Simulation summary

monoclinic SbAsF$_{8}$ in P2$_{1}$/m by r²SCAN+rVV10 → average volume per atom 14.8 Å^3/atom; vs observed: volume 15.48 Å³/atom (diffraction)
tetragonal K$_{4}$RhSbCl$_{12}$ in P4/mmm by r²SCAN+rVV10 → mean Bader charge on potassium atoms 0.88 e, mean Bader charge on rhodium atoms 1.01 e, mean Bader charge on antimony atoms 2.34 e, mean Bader charge on chlorine atoms -0.57 e